Computed values

crystal, space group, case, theory, calculated VBM–CBM gap [eV], measured
Nb-Au-Zn compound NbAuZn, F-43m, -, HSE06 hybrid DFT, 0.17, -
SnB4O7, Pmn21, -, r2SCAN meta-GGA, 4.07, -
rhombohedral ZIS, R3m, -, DFT-LDA, 0.46, "band gap 2.86 eV (300 K, direct, allowed, optical)"
rock-salt SrTe, Fm-3m, +1.2% biaxial strain in the (111) plane, WC, 1.53, unstrained SrTe (Fm-3m): smallest direct gap 3.6 eV (optical spectroscopy)
Sr-Mg-Pd compound Sr₂MgPd₂, Immm, -, r2SCAN meta-GGA, 0.00, -
Ac₂SnO₂S₃, Pnma, -, HSE06 hybrid DFT, 2.96, -
thallium iron sulfide TlFeS₂, C2/m, -, DFT (PBE), 0.43, -
cadmium zinc beryllium telluride CdZnBe₂Te₄, I-4, -, HSE06 hybrid DFT, 2.82, -